DFT results

DFT (r2SCAN) run on LaMnOSe2 (C2/m), 300 K (remark: metallic, and in good metals electrons carry most of the heat; the lattice part leaves out scattering by electrons, so may be too high) finished: lattice thermal conductivity = 3.3 W/(m K), isotopically pure lattice thermal conductivity = 3.3 W/(m K), lattice thermal conductivity in 100 nm grains = 2.6 W/(m K), lattice thermal diffusivity = 1.7 mm²/s, isochoric heat capacity = 1.96 MJ/(m³ K), heat capacity weighted anharmonic linewidth percent of frequency = 2.2
DFT (r2SCAN) run on PtAu (R-3m) finished: volume = 16.3 Å³/atom
DFT (r2SCAN) run on SrLa2Au3 (Cmmm) finished: volume = 27.1 Å³/atom
DFT (r2SCAN) run on Ca2Ni3PdGe4 (P-4m2) finished: plasma frequency = 4.91 eV, rms Fermi velocity = 5.63 ×10⁵ m/s, resistivity times mean free path = 11.7 ×10⁻¹⁶ Ω m², lowest plasma frequency = 3.60 eV, highest plasma frequency = 5.45 eV, resistivity times mean free path along best axis = 9.15 ×10⁻¹⁶ Ω m²
DFT (r2SCAN) run on Hf6Zn6O (Fd-3m) finished: elastic constant (C11) = 226 GPa, elastic constant (C12) = 88.4 GPa, elastic constant (C44) = 67.1 GPa
hybrid DFT (HSE06) run on LuTa3O9 (P2_1/m) finished: calculated band gap = 4.98 eV
DFT (r2SCAN) run on CaLa2Ga3 (P4/mmm) finished: absorption of a small sphere in water (400 to 700 nm) = 17 μm²/μm³, absorption of a small sphere in water (700 to 1350 nm) = 4.4 μm²/μm³
PBEsol+DMFT at 600 K with a fixed double counting, paramagnetic run on Mn3Be3C (Fd-3m), double counting: fixed, bands: pbesol, kelvin: 600 finished: paramagnet's gap by DMFT = 0.0 eV, mass enhancement by DMFT = 2.31, electronic heat capacity coefficient γ by DMFT, per formula unit = 45.2 mJ/(mol K²), paramagnet's largest lasting local moment along one axis by DMFT = 1.07 μB, largest instantaneous local moment along one axis by DMFT = 2.22 μB
DFT (r2SCAN) run on Ti6SiN4(130) surface (Cmcm) finished: surface energy = 1.56 J/m2
r²SCAN+rVV10 run on FeC2N2S2 (C2/m), uniaxially strained by -0.75% along [100] (remark: not the ground state) finished: calculated band gap = 0.36 eV; vs lab value: unstrained FeC2N2S2 (C2/m): band gap = 3.2 eV (powder, diffuse reflectance)
r²SCAN+rVV10 run on cubic Ir(111) covered by rhombohedral Sb(0001) finished: work of separation = 2.19 J/m², shortest distance across = 2.57 Å, contact potential = -1.60 eV
r²SCAN+rVV10 with HSE06 band edges run on β-BaO2H2(10-1) with a tetragonal WSi2(110) overlayer (remark: this method failed a lab check: a barrier's change between two metals on one substrate) finished: electron barrier = 2.51 eV, hole barrier = 3.97 eV
r²SCAN+rVV10 with HSE06 band edges run on SnSe2 on Bi2Te2Se finished: electron barrier from the lower sheet into the upper = 0.00501 eV
r²SCAN+rVV10 run on La2Ru2I (P6_3/mmc) finished: absorption of a small sphere in water (400 to 700 nm) = 11 μm²/μm³, absorption of a small sphere in water (700 to 1350 nm) = 3.7 μm²/μm³
DFT (r2SCAN) run on LiTlS (P3m1) (remark: doubtful: two programs disagree under PBEsol) finished: birefringence (extraordinary less ordinary index) = -0.033
WC run on ScBiSe3(010) surface (P2_1/m), 5.9 Å thick film (remark: doubtful: it includes the strain energy of another functional's geometry) finished: surface energy = 0.67 J/m2
PBEsol+DMFT at 600 K with a fixed double counting, paramagnetic run on Nb3SiC (Cmcm) finished: paramagnet's gap by DMFT = 0.0 eV, mass enhancement by DMFT = 1.08, electronic heat capacity coefficient γ by DMFT, per formula unit = 6.9 mJ/(mol K²), largest instantaneous local moment along one axis by DMFT = 1.71 μB, paramagnet's largest lasting local moment along one axis by DMFT = 0.10 μB
DFT (r2SCAN) run on NdRh2Ge2 (I4/mmm) finished: volume = 18.1 Å³/atom; vs lab value: volume = 17.87 Å³/atom (diffraction)
r²SCAN with HSE06 band edges run on Mg2OSe (Pmmn), fluorine atom occupying a selenium lattice site (F(Se)) finished: zero phonon line (hole capture at charge 0) = 3.00 eV, relaxation energy (hole capture at charge 0) = 1.15 eV, emission peak if radiative (hole capture at charge 0) = 1.86 eV, emission width at 300 K (hole capture at charge 0) = 0.62 eV
DFT (r2SCAN) run on Rb2Ba2NpO6 (C2/m) finished: energy above hull = 21 meV/atom, cohesive energy = 5.18 eV/atom, density = 5.31 g/cm³, formation energy with spin-orbit coupling = -2.754 eV/atom
r²SCAN+U run on Sr4CuRu3O12 (I4/mmm) finished: states at the Fermi level per eV per atom of its element (Sr 4d) = 0.006, states at the Fermi level per eV per atom of its element (Cu 3d) = 0.004, states at the Fermi level per eV per atom of its element (Ru 4d) = 0.23, states at the Fermi level per eV per atom of its element (O 2p) = 0.034
r²SCAN+U run on MnCrTi(PO4)3 (R3c) finished: mean Bader basin volume (Mn) = 11.6 Å³, mean Bader basin volume (Cr) = 7.5 Å³, mean Bader basin volume (Ti) = 6.8 Å³, mean Bader basin volume (P) = 2.8 Å³, mean Bader basin volume (O) = 15.3 Å³
DFT (r2SCAN) run on ordered Mg0.5Zn1.5Hf (P4/mmm) (remark: metallic, and in good metals electrons carry most of the heat) finished: bulk over shear modulus = 2.15, longitudinal sound speed = 4.04 km/s, transverse sound speed = 2.16 km/s, mean sound speed = 2.42 km/s, Debye temperature = 277 K, minimum lattice thermal conductivity = 0.69 W/(m K)
DFT (r2SCAN) run on CuAlOTe (P4/nmm) (remark: has imaginary modes) finished: most imaginary phonon frequency = -51 cm-1, highest phonon frequency = 649 cm-1
r²SCAN+rVV10 run on Hg3Cd3P2Cl6 (P-3m1) finished: mean Bader charge (Hg) = 0.40 e, mean Bader charge (Cd) = 1.09 e, mean Bader charge (P) = -0.28 e, mean Bader charge (Cl) = -0.65 e
DFT (r2SCAN) run on NaBa2TcN4 (Pmmn) finished: quadrupole coupling size (Ba) = 68.8 MHz, highest NQR line (Ba) = 38.1 MHz, field gradient Vzz (Tc) = -5.91 ×10²¹ V/m², field gradient's asymmetry (Tc) = 0.11, quadrupole coupling size (Tc) = 18.4 MHz, highest NQR line (Tc) = 3.07 MHz
DFT (r2SCAN) run on L10 CrPt finished: field gradient's asymmetry (Cr) = 0.00
DFT (r2SCAN) run on La2Mg3Ag9 (C222) finished: field gradient Vzz (La) = -2.37 ×10²¹ V/m², field gradient's asymmetry (La) = 0.07, quadrupole coupling size (La) = 11.8 MHz, highest NQR line (La) = 2.53 MHz
hybrid DFT (HSE06) run on Cs2SnCl2I2 (I4/mmm), (100) in-plane biaxial strain of -0.8% finished: lattice constant c = 19.18 Å, density = 3.882 g/cm³, mean distance to the nearest neighbour = 3.184 Å, shortest distance from Sn to its first shell of neighbours = 2.796 Å, longest distance from Sn to its first shell of neighbours = 2.828 Å, strain normal to the (100) plane = 0.339 %; vs lab value: unstrained Cs2SnCl2I2 (I4/mmm): a = 5.59, c = 18.898 Å
hybrid DFT (HSE06) run on BN (F-43m), C on N's site next to a vacancy of N (remark: C_N–v_N can rearrange into a lower defect; shallow levels aren't counted) finished: highest stable charge = 2 e, lowest stable charge = -2 e
r²SCAN+U+rVV10 run on Rb2MnCl6 (Fm-3m) finished: mean spins with what they induce (Mn) = 3 μB
DFT (r2SCAN) run on TiTaNbW (F-43m) (remark: metallic, and in good metals electrons carry most of the heat) finished: bulk over shear modulus = 3.77, longitudinal sound speed = 4.61 km/s, transverse sound speed = 2.04 km/s, mean sound speed = 2.30 km/s, Debye temperature = 266 K, minimum lattice thermal conductivity = 0.73 W/(m K)